For fluorine, the ionization potential is 17.42 eV.

The ionization potential of the neon atom is 21.56 eV.

The ionization potential of sodium is 5.14 eV.

For magnesium, the ionization potential is 7.65 eV.

What is the ionization potential of aluminum? It is 5.99 eV.

Tables give the ionization potential of silicon as 8.15 eV.